AlBN2 (R3m) was studied in PBE0@PBE, where its calculated smallest direct gap equals 5.997 eV. antifluorite lithia (under an applied pressure of 2.5 GPa) was studied in GW (G₀W₀@PBE), where its calculated smallest direct gap equals 8.155 eV. InAlO3 (C2/m) was studied in HSE06@PBE, where its calculated smallest direct gap equals 3.812 eV. Within r²SCAN, ordered Zr0.5Ti0.5Se2 (P2/c, No. 13) is found to have a calculated smallest direct gap of 0.344 eV. AlB2N2P (P3m1, No. 156) (+1.5% equibiaxial strain in (0001), other strain components zero) was studied in LDA (remark: doubtful: the gap is so narrow that the bands may be crossed or inverted), where its calculated smallest direct gap equals 1.466 eV. Within PBE0, wurtzite InN (P63mc) (+2.4% biaxial strain in the (0001) plane) (remark: doubtful: the step to a band edge, which was taken from another method's bands, may not hold here) is found to have a calculated smallest direct gap of 1.254 eV. In experiments on unstrained InN (P63mc), the band gap is 0.7 eV (approximate). ordered Ge1.5Si1.5N4 (P-6, No. 174) ((11-20) in-plane biaxial strain of +1.6%) was studied in PBE+D3, where its calculated smallest direct gap equals 2.793 eV. ordered Ga0.5Al0.5N (R3m, No. 160) was studied in HSE06@PBE, where its calculated smallest direct gap equals 4.018 eV. Within GW (G₀W₀@LDA), Al3AsSb2 (P3m1, No. 156) is found to have a calculated smallest direct gap of 0.768 eV. K3Ca2SbO6 (Fddd, No. 70) was studied in AM05, where its calculated smallest direct gap equals 2.925 eV. Within GW (G₀W₀@PBE), rock-salt SrTe (Fm-3m) (at 2 GPa) is found to have a calculated smallest direct gap of 3.428 eV. When SrTe (Fm-3m) at ambient pressure is measured, the smallest direct gap is 3.6 eV (optical spectroscopy). Within HSE06@PBE, cubic zinc(II) sulfide (under an applied pressure of 5 GPa) is found to have a calculated smallest direct gap of 3.688 eV. Experimentally, ZnS (β, F-43m) at ambient pressure has a band gap of 3.6 eV (0 K).